Calculated properties

| compound | space group | system | method | remark | result | observed |
|---|---|---|---|---|---|---|
| D019 Mg3Y | P63/mmc, #194 | - | DFT-r2SCAN | - | plasma frequency ωp 3.69 eV; RMS Fermi velocity 4.03 ×10⁵ m/s; figure of merit ρ0λ 16.3 ×10⁻¹⁶ Ω m²; lowest free-carrier plasma energy 3.57 eV; max. plasma freq. 3.74 eV; resistivity–mean free path product along the best axis 16.3 ×10⁻¹⁶ Ω m² | - |
| Cs3Y(PO4)2 | P21 | - | DFT-r2SCAN | - | volume per atom 19.2 Å^3/atom | volume 18.98 Å³/atom (296 K, diffraction) |
| GeS2O6 | P21/c, #14 | Ge interstitial (Ge_i) | r²SCAN with HSE06 band edges | further charges may be stable | emission linewidth at room temperature for hole capture by the 0 charge state 0.72 eV | - |
| Zn3HgSSe3 | P1, #1 | I dopant on a Se site (ISe) (next to 4 Zn), 1 of 12 replaced | DFT-r2SCAN | - | cell length a 4.057 angstrom; length of lattice vector b 7.091 angstrom; c-axis lattice parameter 7.139 angstrom; average distance from the dopant site to its 4 nearest neighbors 2.857 angstrom; change in average atomic volume 3.487 % | - |
| BaPdO3 | P6322 | on the lattice of CaPdO3 | DFT-r2SCAN | - | minimum optical phonon frequency ω_min at the Γ point (imaginary modes negative) -186.9 cm-1; mean electronic dielectric constant ε∞ 5.766; orientationally averaged refractive index in the long-wavelength limit 2.401; double refraction (ne − no) 0.671 | - |
| Co2GaAl | Fm-3m | - | DFT-r2SCAN | - | cobalt 3d occupation number per atom 8.0; band center ε_3d − EF of occupied Co states -2.08 eV; gallium 4s occupation number per atom 1.0; band center ε_4s − EF of occupied Ga states -8.11 eV; gallium 4p occupation number per atom 2.4; band center ε_4p − EF of occupied Ga states -4.66 eV | - |
| monoclinic HfO2 | P21/c, #14 | S dopant on an O site next to a C dopant on an O site (SO–CO) | PBE0 | C_O–S_O(+4) may not be converged; a level of C_O–S_O may be missing | (4+/2+) charge transition level above the VBM 2.87 eV | - |
| tetragonal In2S3 | - | H interstitial (H_i), at the chemical potential limit most favorable to the defect | r²SCAN with HSE06 band edges | - | formation energy E_f of the defect with charge +1 for a Fermi level at the top of the valence band -0.64 eV; formation energy E_f of the defect with charge 0 for a Fermi level at the top of the valence band 1.21 eV; formation energy E_f of the defect with charge -1 for a Fermi level at the top of the valence band 3.73 eV | - |